Within Quantum ESPRESSO (PBE, unrelaxed), the NiAl (B2) phase at Al richness 0.8 is found to have a proportion of the predominant facets of 84.8 %, a mean work function of 4.80 eV and a facet-to-facet variation in work function of 213 meV.

L10 titanium aluminide (at 20 GPa) was studied in DFT-LDA, where its density of electronic states g(E) within roughly 0.2 eV on either side of the Fermi level equals 0.815 states/eV per atom and its average vF equals 4.064 10⁵ m/s.

Within PBEsol, harmonic, LaInBr4 (I41/amd) is found to have a lowest Γ-point optical phonon frequency (PBEsol, negative if imaginary) of 41 1/cm, a GGA-PBEsol frequency of the top Gamma-point phonon excluding the LO shift of 150 1/cm, a minimum phonon wavenumber over wave vectors that double the unit cell (DFT-PBEsol, negative when imaginary) of 27 1/cm, a PBEsol minimum phonon frequency ω_min (negative if imaginary, otherwise set to 0) of 0 1/cm, a highest phonon frequency calculated with PBEsol of 162 1/cm and a centroid of the PBEsol phonon density of states of 87 1/cm.

B2 MgAg was studied in DFT (PBEsol), where its density of electronic states g(E) within roughly 0.2 eV on either side of the Fermi level equals 0.279 states/eV per atom, its average vF equals 12.72 10⁵ m/s, its modulus of rigidity (Hill average) equals 31.86 GPa, its VRH Young's modulus equals 83.48 GPa, its single-crystal elastic constant C11 equals 91.10 GPa and its single-crystal elastic constant C12 equals 64.24 GPa. In the lab, it shows a C11 of 85.35 GPa (beta', single crystal, 200 K) and a C12 of 56.35 GPa (single crystal, 300 K, ultrasonic pulse-echo).

HgCd2Cl6 (R-3m) was studied in hybrid DFT (HSE06), where its theoretical lowest direct bandgap equals 3.61 eV.

Within LAK, NiAs-type PtSn (at 4 GPa) is found to have a density of electronic states g(E) within roughly 0.2 eV on either side of the Fermi level of 0.338 states/eV per atom and an average vF of 10.41 10⁵ m/s.

Within r²SCAN+rVV10, K3Au3As2 (R-3m) is found to have a density of 6.66 g/cm^3 and a cohesive energy of the solid of 3.08 eV/atom.

Within DFT (r2SCAN), ordered Cd0.8Zn0.2 (P-3m1) is found to have a formation energy from the elements of 0.1 eV/atom.